Computed values

Task: estimate the r²SCAN result for CaIn2SiO6 (space group Cc, #9) (-2.4% isotropic strain within the (001) plane).
Answer: average electron effective mass 0.37 m0

Q: What does SevenNet-l3i5 (machine-learned potential) give for Hf2ZrTiC2Si2 (space group P1, #1) (SL with (m, n) = (2, 2))?
A: The bulk modulus K is 153 GPa.

Q: What does r2SCAN+U give for rhombohedral LaFeO3?
A: The formation energy from the elements is -2.8 eV atom⁻¹.
Experiment gives LaFeO3 (Pnma) a formation enthalpy of -1351 kJ/mol (compiled experimental thermochemistry).

Task: estimate the r2SCAN + SOC result for NaBiWMoO8 (space group I-4, #82).
Answer: valence-band spin splitting 14 meV and conduction-band spin splitting Δc 460 meV

Task: estimate the r2SCAN+rVV10 result for orthorhombic FeSi2.
Answer: spin magnetic moment μS on the iron atom 0.00 μ_B

Q: What does r2SCAN+rVV10 with HSE06 band edges give for Cu (111) on top of TiO2 (101) (anatase structure)?
A: The Schottky barrier to the conduction band is 0.209 eV.

Task: estimate the r2SCAN shifted to the HSE06 gap + SOC result for Sr6Bi3As (space group P2_1/c, #14).
Answer: calculated onset energy in excess of the band gap Eg 0.00 eV, direct-transition absorption onset at α = 10 × 10⁴ cm⁻¹ 1.59 eV, optical absorption coefficient for vertical transitions at a wavelength of 589 nm 27 per μm and theoretical maximum power conversion efficiency of a 0.5 μm thick solar cell from direct absorption 15.3 %

Task: estimate the r2SCAN+U result for NiTi2O5 (space group Cmcm, #63).
Answer: mean coefficient of linear thermal expansion at 200 K 5.2 ppm/K, mean coefficient of linear thermal expansion at 300 K 6.8 ppm/K, mean coefficient of linear thermal expansion at 400 K 7.6 ppm/K, mean coefficient of linear thermal expansion at 500 K 8.1 ppm/K, mean coefficient of linear thermal expansion at 700 K 8.5 ppm/K and mean coefficient of linear thermal expansion at 1000 K 8.8 ppm/K

Q: What does r2SCAN+rVV10 give for hexagonal Hf (0001) deposited on cubic Dy2O3 (110) (remark: this method failed a lab check: work of separation)?
A: The work of separation is 1.82 J/m2.

Task: estimate the GGA-PBEsol result for LaAuSn (space group P63mc) (remark: doubtful: the average over energy may be far from the value at the Fermi level itself, and can even change the other way).
Answer: average DOS within approximately ±0.2 eV of the Fermi level 0.217 states/eV per atom

Task: estimate the r²SCAN result for TmScO2Te (space group P2_1/m, #11) (remark: 4f levels left out).
Answer: energy above the convex hull 0.0 meV atom⁻¹, density 6.82 g/cm³ and E_form (SOC) -3.189 eV atom⁻¹

Task: estimate the r²SCAN result for BaCu2SnS4 (space group P3_121, #152).
Answer: main Raman peak position 319 cm^-1, percent area of the most intense Raman band 56, absolute Raman efficiency of the dominant peak 35000 ×10⁻⁹ per cm per sr, spectrally integrated Raman efficiency (all bands) 63000 ×10⁻⁹ per cm per sr and average electronic dielectric constant 7.85
Measurements on BaCu2SnS4 (trigonal P31) find an electronic permittivity of 4.8 (film, spectroscopic ellipsometry).

Task: estimate the DD-RSH-CAM result for the point defect H_{i} in 2H-CuAlO2 (space group P6_3/mmc, #194).
Answer: E(0/+1) - E_VBM 0.81 eV, E_CBM - E(0/+1) 3.54 eV, E(−1/0) - E_VBM 3.18 eV and E_CBM - E(−1/0) 1.17 eV

Task: estimate the r²SCAN result for Ti2Pd3Sb (space group C2/m, #12).
Answer: Ti-3d N(EF) per eV per Ti atom 1.37, Pd-4d N(EF) per eV per Pd atom 0.33, Sb-5s N(EF) per eV per Sb atom 0.068 and Sb-5p N(EF) per eV per Sb atom 0.13

Task: estimate the r²SCAN result for Y2Zn2GeSi (space group Pmmn, #59).
Answer: electron occupation of the 4d subshell per yttrium atom 2.3, yttrium 4d band centre (filled states only, Fermi level at zero) -2.21 eV, electron occupation of the 3d subshell per zinc atom 9.9, zinc 3d band centre (filled states only, Fermi level at zero) -7.80 eV, electron occupation of the 4s subshell per germanium atom 1.4 and germanium 4s band centre (filled states only, Fermi level at zero) -9.20 eV

Q: What does r²SCAN give for CaAgGa (space group P-6m2, #187)?
A: The resistivity–mean free path product along the worst axis is 12.9 ×10⁻¹⁶ Ω m².